{"compound": "KNa4CuO2Se", "space_group": "P4/mmm", "system": "+1.5% uniaxial strain along [001]", "method": "PBEsol", "static permittivity": 8.4}
{"compound": "BaCuB2O5", "space_group": "C2", "method": "r2SCAN+U, with HSE06's ε∞", "remark": "with the DFT code's ε∞", "static permittivity": 7.6, "measured": "static permittivity 7.3 (ceramic, microwave frequency)"}
{"compound": "BiCo2F9", "space_group": "C2", "method": "r2SCAN+U and HSE06", "static permittivity": 10.2}
{"compound": "BeAl2SiN4", "space_group": "I-42m", "method": "r²SCAN", "static permittivity": 8.6}
{"compound": "In3AsO7", "space_group": "C2221", "method": "r²SCAN", "static permittivity": 24.8}
{"compound": "CaLaCuSe3", "space_group": "Cmcm", "method": "r2SCAN and r2SCAN+rVV10", "static permittivity": 15.2}
{"compound": "CsHF", "space_group": "C2/m", "method": "SOGGA", "static permittivity": 6.6}
{"compound": "BaSrMo2O8", "space_group": "I-4m2", "method": "r²SCAN", "static permittivity": 7.3, "measured": "BaSrMo2O8 (alloy, I41/a): static permittivity 10.58 (95% dense, 295 K, dielectric measurement at 5 MHz)"}
{"compound": "Mg2Ge2P3N", "space_group": "C2", "method": "PBEsol", "remark": "doubtful", "static permittivity": 13.3}
{"compound": "Hf3TiO8", "space_group": "C2/m", "system": "-0.8% biaxial strain in the (001) plane", "method": "r²SCAN", "static permittivity": 61.0}
{"compound": "Na2V(SO4)F3", "space_group": "P-1", "method": "r2SCAN+U and HSE06", "static permittivity": 6.2}
{"compound": "γ-eucryptite (LiAlSiO4)", "space_group": "Pc", "method": "r²SCAN", "static permittivity": 5.3, "measured": "LiAlSiO4 (β-eucryptite): static permittivity 5.5 (ceramic, 99% dense, sintered with 3% Li2O-GeO2 glass)"}
{"compound": "FrTl2NbSe4", "space_group": "I-42m", "method": "r²SCAN", "static permittivity": 15.2}
{"compound": "Ba2CuF7", "space_group": "C2/c", "method": "r²SCAN", "static permittivity": 11.8}
{"compound": "Mg2GeSiP4", "space_group": "I-4", "method": "r²SCAN", "static permittivity": 10.4}
{"compound": "PbCd5S6", "space_group": "R3", "method": "PBEsol", "static permittivity": 10.8}
{"compound": "zinc-blende copper(I) chloride", "space_group": "F-43m", "method": "revPBE+D3", "static permittivity": 7.2, "measured": "static permittivity 10 (293 K, at 3 MHz)"}
{"compound": "weberite-type Y3TaO7", "space_group": "C222_1", "method": "r²SCAN", "static permittivity": 22.7}
{"compound": "YSnF7", "space_group": "P2_1/c", "method": "r²SCAN", "static permittivity": 6.3}
{"compound": "Fr2AsCl5", "space_group": "I4mm", "system": "-0.75% biaxial strain in the (001) plane", "method": "PBEsol", "static permittivity": 6.9}
{"compound": "calcium pyrotantalate (Ca2Ta2O7)", "space_group": "C2/m", "method": "r²SCAN", "static permittivity": 9.3, "measured": "Ca2Ta2O7 (monoclinic weberite polytype): static permittivity 22.6 (ceramic, microwave frequency, corrected for porosity)"}
{"compound": "brannerite-type cadmium metavanadate", "method": "PBEsol", "static permittivity": 22.3}
{"compound": "Ca2CrVO6", "space_group": "P2_1/c", "method": "r2SCAN+U, with HSE06's ε∞", "static permittivity": 40.7}
{"compound": "ZnInAlO4", "space_group": "Cmcm", "method": "r²SCAN", "static permittivity": 11.6}
{"compound": "Sn2HfO4", "space_group": "P4_2/mbc", "method": "PBEsol", "static permittivity": 17.4}
{"compound": "Ba2ScGaTe5", "space_group": "Cmc2_1", "method": "r2SCAN and r2SCAN+rVV10", "static permittivity": 15.1}
{"compound": "TiSnS4", "space_group": "I-4", "method": "PBEsol", "remark": "doubtful", "static permittivity": 12.3}
{"compound": "HgGeTeO6", "space_group": "P312", "method": "PBEsol", "remark": "doubtful", "static permittivity": 13.3}
{"compound": "LiNbO3-type zinc metatitanate", "space_group": "R3c", "method": "r²SCAN", "static permittivity": 34.0, "measured": "ZnTiO3 (R-3): static permittivity 21 (ceramic, at microwave frequency)"}
{"compound": "silver monofluorophosphate (Ag2PO3F)", "space_group": "C2/c", "method": "r²SCAN", "static permittivity": 8.4}
{"compound": "orthorhombic epsilon-gallium(III) oxide", "method": "r²SCAN", "static permittivity": 17.1, "measured": "Ga2O3 (β, monoclinic, C2/m): static permittivity 10"}
{"compound": "Be2CdSe2Te", "space_group": "Cmc2_1", "method": "r2SCAN+D4", "static permittivity": 9.7}